First-principles data

r2SCAN gives ZnAuCu<sub>2</sub> [P4/nmm] a density of 12.00 g/cm³, a cohesive energy of 3.26 eV/atom and a states at Fermi level of 0.291 per eV per atom.
LDA gives ordered Al<sub>0.25</sub>Ga<sub>0.75</sub>P<sub>0.5</sub>As<sub>0.5</sub> [Fmm2] a computed band gap of 1.26 eV.
LDA gives CuAu<sub>3</sub> [Pm-3m] a density of states within about 0.2 eV of the Fermi level of 0.298 states/eV per atom and a mean Fermi velocity of 8.166 10⁵ m/s.
PET-OMat-S+D3(BJ) (machine-learned potential) gives Al<sub>2</sub>InP<sub>3</sub> [I-4m2] a volume of 21.8 Å³/atom.
HSEsol gives matlockite-type strontium bromide fluoride [P4/nmm] a volume of 21.2 Å³/atom.
r2SCAN+rVV10 gives Sr2Sb2O2S3 [C2/c] a density of 4.58 g/cm³, an energy above competing phases of -10 meV/atom and a cohesive energy of 4.46 eV/atom.
HSE06 predicts that CdLuRbF<sub>6</sub> [P-3] has a computed least direct gap of 6.72 eV.
r2SCAN predicts that AlNiLiGe [I4/mmm] has a formation energy of -0.26 eV/atom.
r2SCAN gives Bi<sub>2</sub>Ba<sub>2</sub>KO<sub>7</sub> [I4mm] a net magnetic moment of 0.00 μB/atom.
the Wannier-Mott model (on r2SCAN's masses and permittivity) gives LiSbS<sub>2</sub> [Cc] a radius of the exciton by the Wannier-Mott model of 34.6 Å and a binding energy of the exciton by the Wannier-Mott model of 0.022 eV.
HSE06 with 45% exact exchange gives ordered Cs<sub>0.5</sub>Li<sub>0.5</sub>Pb [R-3m] (share: 45) a band gap by HSE06 with 45% exact exchange of 0.00 eV.
r2SCAN+rVV10 predicts that NaAlS2 [R-3m] has a formation energy of -1.40 eV/atom.
PET-MAD-S 1.6+D3(BJ) (machine-learned potential) predicts that a 2D sheet of ordered In<sub>0.5</sub>Ga<sub>0.5</sub>S<sub>0.5</sub>Se<sub>0.5</sub> [R3m] (1 layer) has a cleavage energy of 0.29 J/m2.
GFN1-xTB (tight binding) predicts that SnSi<sub>5</sub> [I-4m2] (+3% biaxial strain in the (001) plane) has a volume of 24.0 Å³/atom.
r2SCAN gives Cu<sub>2</sub>SrSi<sub>2</sub>P<sub>2</sub> [Immm] a formation energy of -0.38 eV/atom.
PBE+D4 gives hawleyite (cadmium(II) sulfide) (+1.2% uniaxial strain along [111]) an energy relative to the unstrained cell of 0.733 meV/atom and a uniaxial stress, positive in tension of 0.777 GPa.
PBEsol+D3(BJ) predicts that berndtite (tin(IV) sulfide) [P-3m1] has a hole mass (harmonic mean over directions) of 0.440 m_e.
DD-r2SCANH with spin-orbit coupling predicts that CaBa<sub>2</sub>Cl<sub>6</sub> [P-62m] has a computed band gap of 6.79 eV.
HSE06 with charge correction, and PBE+U band edges corrected to HSE06 predicts that AlN doped with phosphorus has a level above the valence edge of 0.9310 eV.
LDA gives In2AlN3 [I-4m2] a hole mass (harmonic mean over directions) of 0.223 m_e.
LDA gives PbAg<sub>2</sub>GeS<sub>4</sub> [C2/m] a density of states within about 0.2 eV of the Fermi level of 0.330 states/eV per atom.
GW (G₀W₀@PBE) gives hexagonal dilithium peroxide (at 3 GPa) a computed band gap of 5.38 eV. As measured, LiO (P63/mmc) at ambient pressure has an optical gap of 3.0 eV (powder, 295 K, UV/Vis diffuse reflectance).
r2SCAN+rVV10 predicts that Na<sub>3</sub>Br [P4/nmm] has a net magnetic moment of 0.00 μB/atom.
r2SCAN predicts that Pd<sub>2</sub>Y<sub>2</sub>O<sub>7</sub> [Fd-3m] has a volume of 11.8 Å³/atom.
r2SCAN+rVV10 predicts that In<sub>4</sub>Te<sub>7</sub>Cl<sub>2</sub> [P2/m] has a volume of 34.0 Å³/atom.
PBEsol predicts that ordered Hf<sub>0.5</sub>Zr<sub>0.25</sub>Ti<sub>0.25</sub>N [I4/mmm] has an elastic constant C33 of 610.5 GPa, an elastic constant C44 of 131.0 GPa, a Poisson's ratio (Hill average) of 0.248, a longitudinal speed of sound in a polycrystal of 6.990 km/s, a transverse speed of sound in a polycrystal of 4.045 km/s and an elastic Debye temperature of 600.2 K.
PBEsol predicts that beta-tin elemental silicon has a density of 3.102 g/cm³, a mean distance to the nearest neighbour of 2.489 Å, a lattice constant a of 4.804 Å, a lattice constant c of 2.605 Å and a mean distance from the Si site to its 6 nearest neighbours of 2.528 Å. When Si (phase not stated) is measured, the density is 2.33 g/cm³ (p+ diffused layer).
r2SCAN predicts that Cd<sub>2</sub>K [Imma] has a volume of 31.1 Å³/atom.
HSE06@PBE gives anatase hafnium dioxide [I4<sub>1</sub>/amd] a computed smallest direct gap of 6.508 eV. As measured, HfO2 (monoclinic, P21/c) has a smallest direct gap of 5.61 eV (powder, 300 K, diffuse reflectance).
HSE06 gives SnLaTlCl<sub>6</sub> [P3] a computed least direct gap of 3.91 eV.
r2SCAN+rVV10 gives Pt3Tl2Pb [P6/mmm] a volume of 21.9 Å³/atom.
r2SCAN+U predicts that Au<sub>2</sub>Pd<sub>3</sub>Ni<sub>2</sub>O<sub>8</sub> [P-1] has a computed least direct gap of 0.70 eV.